Computed values

At the DFT-HSE06 level, cinnabar HgTe (+3.6% shear, axes [11-20] and [0001]) (remark: without LO-TO splitting) shows a highest phonon wavenumber at q = 0 (without LO–TO splitting) of 185 cm^-1. In experiments on HgTe (zinc blende, F-43m), the highest zone-centre phonon is 116 cm⁻¹ (film, 1.5 K, resonant Raman scattering). At the DFT-r2SCAN level, the (10-12) facet of UCo4B [P6/mmm, #191] (top layer Co, then CoB) shows a surface energy per unit area of 2.3 J m⁻².